DFT results

Q: What does r2SCAN+rVV10 give for RbAgCmTe3 (space group Cmcm)?
A: The energy above hull is 58 meV/atom, the cohesive energy is 3.63 eV/atom, the states at Fermi level is 0.55 per eV per atom, the unenhanced Sommerfeld coefficient is 1.55 ×10⁻⁴ k_B/K per atom, the density is 6.74 g/cm³ and the net moment is 0.00 μB per formula unit.

Task: estimate the r²SCAN result for LaCoN (space group P4_2/mmc, #131).
Answer: energy above hull 172 meV/atom, cohesive energy 5.33 eV/atom, states at Fermi level 0.26 per eV per atom, unenhanced Sommerfeld coefficient 1.83 mJ/(mol K²) and density 7.05 g/cm³

Task: estimate the r²SCAN result for Ta2NbIr (space group Fm-3m, #225).
Answer: energy above hull 80 meV/atom, cohesive energy 7.81 eV/atom, states at Fermi level 0.28 per eV per atom, unenhanced Sommerfeld coefficient 2.60 mJ/(mol K²), density 16.12 g/cm³ and formation energy with spin-orbit coupling -0.468 eV/atom

Task: estimate the r²SCAN result for La2Zn2Ge (space group C2/m).
Answer: energy above hull 74 meV/atom, cohesive energy 3.52 eV/atom, states at Fermi level 0.65 per eV per atom, unenhanced Sommerfeld coefficient 7.70 mJ/(mol K²) and density 6.32 g/cm³

Q: What does r²SCAN give for AgAuZn14 (space group Amm2, #38)?
A: The energy above hull is 34 meV/atom, the cohesive energy is 1.70 eV/atom, the states at Fermi level is 0.19 per eV per atom, the unenhanced Sommerfeld coefficient is 7.2 mJ/(mol K²), the density is 8.70 g/cm³ and the formation energy with spin-orbit coupling is -0.025 eV/atom.

Task: estimate the r2SCAN+rVV10 result for NiRhBi6 (space group C2/m, #12).
Answer: energy above hull 18 meV/atom, cohesive energy 3.32 eV/atom, states at Fermi level 0.41 per eV per atom, unenhanced Sommerfeld coefficient 7.68 mJ/(mol K²), density 10.63 g/cm³ and formation energy with spin-orbit coupling -0.020 eV/atom

Q: What does r²SCAN give for CsCl-type HfRh?
A: The energy above hull is 71 meV/atom, the cohesive energy is 6.78 eV/atom, the states at Fermi level is 0.86 per eV per atom, the unenhanced Sommerfeld coefficient is 4.08 mJ/(mol K²), the density is 13.56 g/cm³ and the formation energy with spin-orbit coupling is -0.882 eV/atom.
In the lab, it shows a formation enthalpy of -191.6 kJ/mol (experimental value quoted from Topor and Kleppa). In the lab, HfRh (phase not stated) shows a Sommerfeld coefficient of 2.5 mJ/(mol K²) (annealed 2 h at 1300 °C, low-temperature specific heat).

Q: What does r²SCAN give for Sr2Ir3O9 (space group I23, #197)?
A: The energy above hull is 12 meV/atom, the cohesive energy is 5.19 eV/atom, the states at Fermi level is 0.13 per eV per atom, the unenhanced Sommerfeld coefficient is 4.2 mJ/(mol K²), the density is 7.72 g/cm³ and the formation energy with spin-orbit coupling is -1.607 eV/atom.

Q: What does r²SCAN give for Y2Sn (space group P-62m, #189)?
A: The energy above hull is 25 meV/atom, the cohesive energy is 4.58 eV/atom, the states at Fermi level is 0.35 per eV per atom, the unenhanced Sommerfeld coefficient is 2.49 mJ/(mol K²), the density is 5.59 g/cm³ and the formation energy with spin-orbit coupling is -0.746 eV/atom.

Task: estimate the r²SCAN result for NiSbP (space group P2_1/c, #14).
Answer: energy above hull 71 meV/atom, cohesive energy 3.78 eV/atom, states at Fermi level 0.37 per eV per atom, unenhanced Sommerfeld coefficient 2.64 mJ/(mol K²), density 6.77 g/cm³ and formation energy with spin-orbit coupling -0.252 eV/atom

Q: What does r²SCAN give for RbHgZnF6 (space group C2/m, #12)?
A: The energy above hull is 44 meV/atom, the cohesive energy is 2.99 eV/atom, the states at Fermi level is 0.27 per eV per atom, the unenhanced Sommerfeld coefficient is 5.67 mJ/(mol K²), the density is 5.00 g/cm³ and the formation energy with spin-orbit coupling is -2.104 eV/atom.

Task: estimate the r²SCAN result for Hf2RhZn (space group P4/mmm, #123).
Answer: energy above hull 45 meV/atom, cohesive energy 5.46 eV/atom, states at Fermi level 0.52 per eV per atom, unenhanced Sommerfeld coefficient 4.92 mJ/(mol K²), density 12.49 g/cm³ and formation energy with spin-orbit coupling -0.556 eV/atom

Task: estimate the r²SCAN result for Cu2AuZnAl (space group P2_1/m, #11).
Answer: energy above hull 89 meV/atom, cohesive energy 3.41 eV/atom, states at Fermi level 0.30 per eV per atom, unenhanced Sommerfeld coefficient 3.55 mJ/(mol K²), density 9.21 g/cm³ and formation energy with spin-orbit coupling -0.168 eV/atom

Task: estimate the r²SCAN result for Hf3Zr3VBi2 (space group P-62m, #189).
Answer: energy above hull 0.0 meV/atom, cohesive energy 5.31 eV/atom, states at Fermi level 0.45 per eV per atom, unenhanced Sommerfeld coefficient 9.63 mJ/(mol K²), density 10.5 g/cm³ and formation energy with spin-orbit coupling -0.245 eV/atom

Q: What does r²SCAN give for Ba3Ag2Zn (space group Pnma, #62)?
A: The energy above hull is 26 meV/atom, the cohesive energy is 2.44 eV/atom, the states at Fermi level is 0.76 per eV per atom, the unenhanced Sommerfeld coefficient is 10.74 mJ/(mol K²) and the density is 5.22 g/cm³.

Q: What does r²SCAN give for NbCrGe (space group Pnma, #62)?
A: The energy above hull is 0.0 meV/atom, the cohesive energy is 4.93 eV/atom, the states at Fermi level is 0.24 per eV per atom, the unenhanced Sommerfeld coefficient is 1.71 mJ/(mol K²) and the density is 7.77 g/cm³.

Task: estimate the r²SCAN result for YAgAu4Al2 (space group R-3m, #166).
Answer: energy above hull 95 meV/atom, cohesive energy 3.97 eV/atom, states at Fermi level 0.35 per eV per atom, unenhanced Sommerfeld coefficient 6.56 mJ/(mol K²), density 11.39 g/cm³ and formation energy with spin-orbit coupling -0.501 eV/atom

Task: estimate the r²SCAN result for Y4Rh (space group I4/m, #87).
Answer: energy above hull 70 meV/atom, cohesive energy 4.73 eV/atom, states at Fermi level 0.82 per eV per atom, unenhanced Sommerfeld coefficient 9.70 mJ/(mol K²) and density 5.42 g/cm³

Task: estimate the r²SCAN result for La7Rh4Pd (space group Cm).
Answer: energy above hull 34 meV/atom, cohesive energy 5.14 eV/atom, states at Fermi level 0.70 per eV per atom, unenhanced Sommerfeld coefficient 19.8 mJ/(mol K²) and density 7.32 g/cm³

Task: estimate the r2SCAN+rVV10 result for Ca2CoSi (space group R3m, #160).
Answer: energy above hull 159 meV/atom, cohesive energy 3.82 eV/atom, states at Fermi level 0.80 per eV per atom, unenhanced Sommerfeld coefficient 7.52 mJ/(mol K²) and density 2.71 g/cm³

Q: What does r²SCAN give for LaMg3Ni8 (space group R3m)?
A: The energy above hull is 16 meV/atom, the cohesive energy is 4.05 eV/atom, the states at Fermi level is 0.77 per eV per atom, the unenhanced Sommerfeld coefficient is 21.8 mJ/(mol K²) and the density is 6.83 g/cm³.

Task: estimate the r²SCAN result for Ti3AuH3 (space group Pm-3n, #223).
Answer: energy above hull 0.0 meV/atom, cohesive energy 4.01 eV/atom, states at Fermi level 0.34 per eV per atom, unenhanced Sommerfeld coefficient 5.67 mJ/(mol K²), density 7.80 g/cm³ and formation energy with spin-orbit coupling -0.523 eV/atom

Q: What does r²SCAN give for Cu3Ag (space group C2/m, #12)?
A: The energy above hull is 90 meV/atom, the cohesive energy is 3.55 eV/atom, the states at Fermi level is 0.27 per eV per atom, the unenhanced Sommerfeld coefficient is 2.56 mJ/(mol K²) and the density is 9.55 g/cm³.

Q: What does r²SCAN give for ScVCu4Zn2 (space group P4/mmm, #123)?
A: The energy above hull is 71 meV/atom, the cohesive energy is 3.53 eV/atom, the states at Fermi level is 0.29 per eV per atom, the unenhanced Sommerfeld coefficient is 5.52 mJ/(mol K²) and the density is 7.41 g/cm³.